Compound & Symmetry & System & Method & Remark & Result & expt. \\
\hline
NbPdGeSi & Pmn21 & - & HISS & - & electronic density of states near the Fermi level (within about 0.2 eV) 0.549 states/eV per atom & - \\
Rh6PtCu & C2/m & - & HSE06 & - & electronic density of states near the Fermi level (within about 0.2 eV) 0.805 states/eV per atom & - \\
CrIr & Pmma & - & HSE06 & - & electronic density of states near the Fermi level (within about 0.2 eV) 0.627 states/eV per atom; average vF 4.836 10⁵ m/s & - \\
Tl2NbBr2I4 & I4/mmm & cell parameters taken from Cs2NbBr2I4 & r²SCAN & - & electronic density of states near the Fermi level (within about 0.2 eV) 1.006 states/eV per atom & - \\
Nb2Co3Al3 & P4mm & - & v2-sregTM & - & electronic density of states near the Fermi level (within about 0.2 eV) 0.708 states/eV per atom & - \\
AgCu2Al4 & I4/mmm & cell parameters taken from RhCu2Al4 & HSE06 & - & electronic density of states near the Fermi level (within about 0.2 eV) 0.220 states/eV per atom & - \\
PdCu5 & P-62m & - & BLYP & - & electronic density of states near the Fermi level (within about 0.2 eV) 0.337 states/eV per atom & - \\
rhombohedral LaFeO3 & R-3c & - & LDA & - & electronic density of states near the Fermi level (within about 0.2 eV) 0.475 states/eV per atom; spin polarization near the Fermi level -50.29 %; largest local magnetic moment (spin contribution) 3.494 μB & LaFeO3 (Pnma): ordered moment 4.4 μB (for Fe, 110 K, neutron powder diffraction) \\
NbGeO4 & Cmmm & (001) plane strained biaxially by -2% & HSE06 & - & electronic density of states near the Fermi level (within about 0.2 eV) 0.063 states/eV per atom & - \\
Cu4ZnAl & P-1 & - & SOGGA11 & - & electronic density of states near the Fermi level (within about 0.2 eV) 0.271 states/eV per atom & - \\
tantalum monoxide & P4/nmm & +2.4% uniaxial strain parallel to [001] & GGA-PBEsol & - & electronic density of states near the Fermi level (within about 0.2 eV) 0.632 states/eV per atom; average vF 4.030 10⁵ m/s; strain energy per atom 3.933 meV atom⁻¹; σ_uniaxial (tensile > 0) 3.896 GPa & - \\
mercury telluride & P63/mmc & at p = 4 GPa & revTPSS & doubtful & electronic density of states near the Fermi level (within about 0.2 eV) 0.372 states/eV per atom & - \\
Ti3ZnC & P63/mmc & - & r²SCAN & - & electronic density of states near the Fermi level (within about 0.2 eV) 0.764 states/eV per atom & - \\
W5Al2C3 & R-3m & - & rVV10+SOC & - & electronic density of states near the Fermi level (within about 0.2 eV) 0.661 states/eV per atom & - \\
BaYCuNiO5 & P4mm & - & r²SCAN & - & electronic density of states near the Fermi level (within about 0.2 eV) 0.412 states/eV per atom & - \\
Sr3C & Cmme & at 0.5 GPa & optB88-vdW & - & electronic density of states near the Fermi level (within about 0.2 eV) 1.015 states/eV per atom & - \\
platinum trifluoride & R-3c & - & HSE06 & doubtful: it relaxed to a cell whose proportions differ from the given one's by over 8% & electronic density of states near the Fermi level (within about 0.2 eV) 0.334 states/eV per atom & - \\
PdNi3Si2 & P-6m2 & cell parameters taken from CoNi3Si2 & TM & - & electronic density of states near the Fermi level (within about 0.2 eV) 0.520 states/eV per atom & - \\
Ag3PdNi & P2/m & at 4 GPa & GGA-PBEsol & - & electronic density of states near the Fermi level (within about 0.2 eV) 0.560 states/eV per atom & - \\
ZrPtPdZn & Imm2 & - & HSEsol & - & electronic density of states near the Fermi level (within about 0.2 eV) 0.465 states/eV per atom; average vF 6.207 10⁵ m/s & - \\
ScAu8Ag2 & C2/m & (1 0 0) facet, 21.4 Å thick layer & HSE06 & - & electronic density of states near the Fermi level (within about 0.2 eV) 0.233 states/eV per atom & - \\
Zr3NbAg2 & P4/mmm & - & r²SCAN-L & - & electronic density of states near the Fermi level (within about 0.2 eV) 1.164 states/eV per atom & - \\
Zr8OsRu & P-1 & -0.8% uniaxial strain parallel to [001] & r²SCAN & - & electronic density of states near the Fermi level (within about 0.2 eV) 1.014 states/eV per atom; strain energy per atom 0.647 meV atom⁻¹; σ_uniaxial (tensile > 0) -1.440 GPa & - \\
Ba2Ag6As5 & I4/mmm & (1 0 1) facet, 8.9 Å thick layer & GGA-PBEsol & - & electronic density of states near the Fermi level (within about 0.2 eV) 0.344 states/eV per atom & - \\